1. Ir3Te4 (R-3m, no. 166): r2SCAN+rVV10 average volume per atom 23.3 A^3/atom
2. InScSi2 (P-3m1, no. 164): hybrid DFT (HSE06) average volume per atom 19.8 A^3/atom
3. Tl2S (C2/m): DFT (r2SCAN) average volume per atom 30.4 A^3/atom [experiment: Tl2S (R3): volume = 28.91 Å³/atom (diffraction)]
4. Al3CuTi2W10 (Fmm2, no. 42), +1.5% (001) biaxial strain: DFT (r2SCAN) average volume per atom 15.6 A^3/atom
5. Ac2CsIO8 (P2/m, no. 10): DFT (r2SCAN) average volume per atom 16.5 A^3/atom
6. CoCu (P63/mmc): SOGGA average volume per atom 10.8 A^3/atom
7. AuPtW (I4mm, no. 107): vdW-DF3-opt1 average volume per atom 15.9 A^3/atom
8. ordered In0.5Al0.5P (P3m1, no. 156), -1.5% (0001) biaxial strain: PET-MAD-S 1.6+D3(BJ) (machine-learned potential) average volume per atom 22.2 A^3/atom
9. GeY (Cmcm, no. 63): DFT (r2SCAN) average volume per atom 22.9 A^3/atom
10. MoV (Cmmm, no. 65): OFR2 average volume per atom 14.2 A^3/atom
11. Cs2ZrCl6 (cesium hexachlorozirconate) (P-3m1, no. 164): DFT (r2SCAN) average volume per atom 31.4 A^3/atom [experiment: Cs2ZrCl6 (Fm-3m): volume = 31.31 Å³/atom (diffraction)]
12. Sc1.25Ti3.75Ge3 (P6_3/mcm, no. 193), disordered solid solution: DFT (r2SCAN) average volume per atom 16.9 A^3/atom
13. AgAlSrZn2 (Imm2, no. 44): DFT (r2SCAN) average volume per atom 21.1 A^3/atom
14. CeSnOS2 (P4/nmm): DFT (r2SCAN) average volume per atom 20.6 A^3/atom
15. hexagonal diamond (carbon): AIREBO (force field) average volume per atom 5.6 A^3/atom [experiment: volume = 5.66 Å³/atom (diffraction)]
16. AgMg4Pt (C2/m, no. 12): DFT (r2SCAN) average volume per atom 18.3 A^3/atom
17. double perovskite AgBr6Cs2Tl: AM05 average volume per atom 34.4 A^3/atom
18. Al5Co6Sc (Cmmm, no. 65): DFT (r2SCAN) average volume per atom 12.0 A^3/atom
19. MgN2Zn2 (P-3m1, no. 164): DFT-PBEsol average volume per atom 10.8 A^3/atom
20. Hf2Sc (C2/c, no. 15): DFT (r2SCAN) average volume per atom 22.8 A^3/atom
21. Au2MoNb2 (I4/mmm, no. 139): DFT (r2SCAN) average volume per atom 17.1 A^3/atom
22. CdLiPTe4 (I-4, no. 82): optB88-vdW average volume per atom 34.0 A^3/atom
23. Ga7P6Sb (R3m): SevenNet-l3i5 (machine-learned potential) average volume per atom 22.0 A^3/atom
24. rock-salt zinc telluride: N12-SX average volume per atom 22.9 A^3/atom [experiment: ZnTe (F-43m): volume = 28.08 Å³/atom (diffraction)]
25. CdF7MoTl (Cmcm, no. 63): r2SCAN+U average volume per atom 15.6 A^3/atom
26. BiInS3Sb2Te3 (Pm, no. 6): rev-vdW-DF2 average volume per atom 28.7 A^3/atom
27. AuIn2Pd (P4/mmm, no. 123): SevenNet-l3i5 (machine-learned potential) (remark: doubtful: it relaxed to a cell whose proportions differ from the given one's by over 8%) average volume per atom 19.4 A^3/atom
28. MgSe4SiTl2 (I-42m, no. 121): PET-MAD-S 1.6 (machine-learned potential) average volume per atom 27.0 A^3/atom
29. Ir3Pu5 (I4/mcm, no. 140): DFT (r2SCAN) average volume per atom 22.4 A^3/atom [experiment: volume = 21.39 Å³/atom (diffraction)]
30. S6SbScSn2 (P2_1, no. 4): HSE06+D3 average volume per atom 22.2 A^3/atom
31. AlLa3S7Zn (P6_3, no. 173): DFT (r2SCAN) average volume per atom 23.3 A^3/atom
32. GaNi2O6P (R3, no. 146): hybrid DFT (HSE06) average volume per atom 8.9 A^3/atom